Calculated properties

compound, space group, system, functional, volume per atom [Å³/atom], experimental value
Cd3MgSe2Te2, Cmm2, -, HSE06, 31.5, -
ClF2Li, C2/m, -, PET-MAD-S 1.6+D3(BJ) (machine-learned potential), 12.7, -
YPd6Zn5, Cmmm, -, r²SCAN, 15.1, -
DyNa2PmTe4, P2/m, -, r2SCAN+rVV10, 31.7, -
CV2, P-3m1, +3% uniaxial strain along [0001], LDA, 10.6, unstrained CV2 (Pbcn): volume 10.99 Å³/atom (diffraction)
AgFeGeO4, I-4, -, r2SCAN+U, 15.0, -
BPt32, Pm-3m, no spin, r²SCAN, 15.1, -
Ca3OZn, Pm-3m, -, r²SCAN, 22.2, -
CuGdPbSe3, Cmcm, -, r2SCAN+rVV10, 24.2, -
BaCsErO3, Cmcm, -, r²SCAN, 21.7, -
Sn2GeSi5, Cmm2, -, SCAN, 23.5, -
CrLa2NpS6, P21/c, -, r²SCAN, 23.4, -